BLYP predicts that CK2SV [No. 187] has a minimum optical phonon frequency ω_min at the Γ point (imaginary modes negative) of -29.80 cm⁻¹.
GGA-PBEsol predicts that Ba4SrTl2Bi [I4/mcm] has a V/N of 39.9 Å³/atom.
HSEsol predicts that NaS2Yb [No. 166] (remark: 4f levels left out) has a computed minimum direct energy gap of 4.185 eV.
WC predicts that GaAl2P2Sb [I-4m2] (remark: doubtful) has a harmonic mean of the directional hole effective masses of 0.224 m0.
r2SCAN+rVV10 gives BiI4O12Tl [No. 9] a calculated density of 6.39 g cm⁻³, a decomposition energy (negative if stable) of 13 meV atom⁻¹ and a cohesive energy per atom of 3.08 eV/atom.
MACE-MPA-0 (machine-learned potential) predicts that AgIn2Ni3 [No. 187] has a minimum optical phonon frequency ω_min at the Γ point (imaginary modes negative) of 52.30 cm⁻¹.
r2SCAN+U predicts that CeMoO3 [No. 62] has a V/N of 13.3 Å³/atom.
r²SCAN gives B2 LaMg (uniaxially strained by +1% along [001]) a bulk resistivity at room temperature of 61.1 μΩ-cm.
GFN1-xTB (tight binding) gives ordered Ga0.5Al0.5P [No. 115] a V/N of 21.9 Å³/atom.
r²SCAN gives CsK2O4Ru [No. 2] a largest atom-resolved magnetic moment of 1.32 Bohr magnetons, a μ_0M of 0.00 T and an energy of the lowest non-ferromagnetic order relative to the ferromagnetic state of -48 meV per magnetic atom.
the learned potential PET-MAD, at its own relaxed structure and not DFT's gives AuHf4Te2 [No. 139] a volume after relaxation with a machine learning potential of 23.23 Å³/atom, a formation energy from a machine learning potential at its own optimized geometries of -0.629 eV/atom and a MLIP energy above competing phases (MLIP-relaxed structures) of 51 meV atom⁻¹.
GGA-PBEsol predicts that O3PbTi [No. 99] (at 12 gigapascals) (remark: doubtful) has a m_e* of 0.65 m0.
PBEsol on HSE06 bands + SOC gives antifluorite Be2C ((001) in-plane biaxial strain of -0.8%) (remark: doubtful) a hole mobility perpendicular to the strained plane at room temperature of 1179 cm2/V·s.
HSEsol predicts that the (11-20) facet of Al3As2P [No. 156] (d_slab = 4.0 Å) has an E_vac − E_CBM of 3.53 eV.
r2SCAN+rVV10 gives HNaO3Si [No. 4] a ferroelectric double-well depth of 43.5 meV atom⁻¹ and a barrier height ΔE for switching the polarization from +P to −P of 73.0 meV atom⁻¹.
r2SCAN+rVV10, from the optical spectrum predicts that Ca2NNa [No. 166] has a Drude plasma frequency of 3.73 eV.
HSE06@PBE gives GeMgN2 [No. 166] a computed minimum direct energy gap of 4.109 eV. Experimentally, GeMgN2 (Pna21) has a band gap of 4.28 eV (film, optical transmittance).
GGA-PBE predicts that Na3BeICl4 [P4/nmm] has a G-modulus of 9.7 GPa and an E-modulus of 25 GPa.
GGA-PBEsol predicts that ordered Zr0.75Hf0.25N [No. 65] (lattice parameters set to Zr3TiN4 values) has a density of states N(E) averaged over approximately E_F ± 0.2 eV of 0.317 states/eV per atom.
GGA-PBEsol gives fluorite-type LuH2 [Fm-3m] a V/N of 10.2 Å³/atom. As measured, it has a volume of 10.62 Å³/atom (diffraction).
r²SCAN gives RhPdSi2 [P21/m] a magnetic moment of 0.00 μB per atom.
LDA predicts that KSe2Y [No. 166] has a m_e* of 0.47 m0.
r2SCAN+rVV10 gives Rb2LiNbS4 [Fddd] a calculated density of 2.88 g cm⁻³, a decomposition energy (negative if stable) of 9 meV atom⁻¹ and a cohesive energy per atom of 4.23 eV/atom.
HSE predicts that marcasite FeS2 [Pnnm] has a computed band gap of 2.12 eV.